Computed values

Q: What does r2SCAN give for PdTi₂ (Cmcm, orthorhombic)?
A: The 3d orbital population per Ti atom (occupied states) is 2.9, the centre of gravity of the occupied Ti 3d states with respect to the Fermi energy is -1.42 eV, the 4d orbital population per Pd atom (occupied states) is 9.3 and the centre of gravity of the occupied Pd 4d states with respect to the Fermi energy is -3.66 eV.

Q: What does r2SCAN give for Rb8Ba6Lu6SnTe7O42 (R-3)?
A: The mass per unit volume is 7.11 g/cm3, the formation energy ΔEcp relative to the most competing phases is 14 meV/atom and the atomization energy per atom is 4.97 eV/atom.

Q: What does r2SCAN give for aluminum metaphosphate (P3̄c1, trigonal)?
A: The ΔHf is -2.55 eV/atom.

Task: estimate the r2SCAN+U result for MnBi₂SbO₈ (Cmmm, orthorhombic).
Answer: mass per unit volume 7.63 g/cm3

Q: What does r2SCAN+U give for KFeBP₂O₉H (P2₁/c, monoclinic)?
A: The E_above_hull is 0.0 meV/atom and the mass per unit volume is 2.86 g/cm3.
In experiments on KFeBP2O9H (triclinic, P-1), the density is 3.031 g/cm³ (single crystal, calculated from X-ray cell).

Q: What does r2SCAN+U give for Fe₃Cu₂P₆TeO₂₄ (P1, triclinic)?
A: The E_above_hull is 60 meV/atom, the mass per unit volume is 3.63 g/cm3 and the formation energy with SOC is -1.975 eV/atom.

Task: estimate the PBEsol result for SnAuSb (F4̄3m, cubic) (remark: doubtful).
Answer: electronic density of states near the Fermi level (within about 0.4 eV) 0.335 states/eV per atom

Task: estimate the r2SCAN with HSE06 band edges result for a Taᵢ center in orthorhombic zinc tantalate (remark: further charges may be stable).
Answer: charge-state transition level (0/+1) referenced to the VBM 4.26 eV, charge-state transition level (0/+1) under the CBM 0.39 eV, charge-state transition level (-1/0) referenced to the VBM 4.34 eV and charge-state transition level (-1/0) under the CBM 0.31 eV

Q: What does r2SCAN+rVV10 give for La6Bi2SbSe3 (C2/m)?
A: The DOS at EF with SOC is 0.47 per eV per atom.

Q: What does r2SCAN give for Sn₂Ni₃ (R3̄m, rhombohedral)?
A: The imaginary dielectric function ε2 (interband only) at 0.5 eV is 61, the imaginary dielectric function ε2 (interband only) at 0.75 eV is 64, the imaginary dielectric function ε2 (interband only) at 1 eV is 51, the imaginary dielectric function ε2 (interband only) at 1.25 eV is 48, the imaginary dielectric function ε2 (interband only) at 1.5 eV is 34 and the imaginary dielectric function ε2 (interband only) at 2 eV is 15.

Q: What does r2SCAN+rVV10 give for GaInLa₂Te₅ (Cmc2₁, orthorhombic)?
A: The Ga quadrupolar coupling magnitude is 5.74 MHz and the highest Ga NQR frequency is 3.12 MHz.

Task: estimate the HSE06 result for Ag2BiO3 (Pnna).
Answer: calculated band gap Eg 0.00 eV
Experimentally, Ag2BiO3 (Pnn2) has an optical gap of 1.25 eV (roughly, at an unstated temperature, by spectroscopic ellipsometry, on a polycrystal).

Q: What does r2SCAN+rVV10 give for Fr₂IF (P4/nmm, tetragonal)?
A: The electron effective mass m* is 0.34 mₑ.

Task: estimate the r2SCAN+SOC result for conduction-band electrons in C12A7 (I4̄, tetragonal).
Answer: thermoelectric power at 600 K and a carrier density of 1e+18 cm⁻³ -504 μV K⁻¹, thermoelectric power at 600 K and a carrier density of 1e+19 cm⁻³ -308 μV K⁻¹ and thermoelectric power at 600 K and a carrier density of 1e+20 cm⁻³ -132 μV K⁻¹

Task: estimate the r2SCAN result for AgRh₂Y₆ (Immm, orthorhombic).
Answer: yttrium 4d density of states at the Fermi energy per eV per yttrium atom 1.07, rhodium 4d density of states at the Fermi energy per eV per rhodium atom 0.30 and silver 4d density of states at the Fermi energy per eV per silver atom 0.086

Task: estimate the r2SCAN result for a Mn₂NbC₂(011̄8) slab (R3̄m, rhombohedral).
Answer: workfunction 3.99 eV

Q: What does r2SCAN give for interstitial H next to interstitial H in HfO2 (Pca21)?
A: The charge-state transition level (0/+2) referenced to the VBM is 2.99 eV and the charge-state transition level (-2/0) referenced to the VBM is 3.27 eV.

Q: What does r2SCAN+SOC give for Rb2SiAs2 (Ibam)?
A: The intrinsic a-axis thermopower at 900 K is -542 μV K⁻¹, the thermopower S (undoped, b direction, 900 K) is 247 μV K⁻¹ and the undoped thermopower at 900 K with ∇T along c is -75 μV K⁻¹.

Q: What does r2SCAN+SOC give for holes in La2BiO5 (P21/c) (remark: The undoped crystal's own electrons and holes change the coefficient by 10 μV/K or more up to 10²⁰ per cm³ at 300 K, up to 10²⁰ at 600 K and up to 10²¹ at 900 K, and the second set's often at heavier doping and lower temperature too. Those values, of which some even have their sign reversed, hang on the gap, and on giving electrons and holes the same relaxation time. r2SCAN usually makes a gap too narrow. HSE06 gives these bands a gap of 0.11 eV)?
A: The thermoelectric power at 600 K and a carrier density of 1e+18 cm⁻³ is -4 μV K⁻¹, the thermoelectric power at 600 K and a carrier density of 1e+19 cm⁻³ is 0 μV K⁻¹, the thermoelectric power at 600 K and a carrier density of 1e+20 cm⁻³ is 38 μV K⁻¹ and the thermoelectric power at 600 K and a carrier density of 1e+21 cm⁻³ is 62 μV K⁻¹.

Task: estimate the r2SCAN+rVV10 result for NaLiPuCl6 (P-31c).
Answer: magnitude of the spin contribution to the plutonium magnetic moment in the presence of SOC 3.67 μ_B and total spin magnetic moment with spin-orbit coupling 3.86 μB per formula unit

Task: estimate the r2SCAN result for Mn3Ni12Cu (P4/mmm).
Answer: d ln M/d ln V 0.43 and bulk modulus B 197 GPa

Q: What does r2SCAN give for Mg₄P₆N₁₂Te (I4̄3m, cubic)?
A: The electron effective mass m* is 0.45 mₑ.

Task: estimate the r2SCAN+rVV10 result for TiPdSe₂ (C2/m, monoclinic).
Answer: E_above_hull 149 meV/atom, atomization energy per atom 4.54 eV/atom and mass per unit volume 5.98 g/cm3

Q: What does r2SCAN give for the W 4f core level of Ba3W2O9 (R-3c) (reference: tungsten, in space group 229)?
A: The EB referred to the valence-band maximum (VBM) is 32.87 eV, the binding energy shift ΔEB is 1.47 eV, the core-level shift in the initial-state approximation is -0.23 eV and the relaxation contribution to the binding energy shift is 1.70 eV.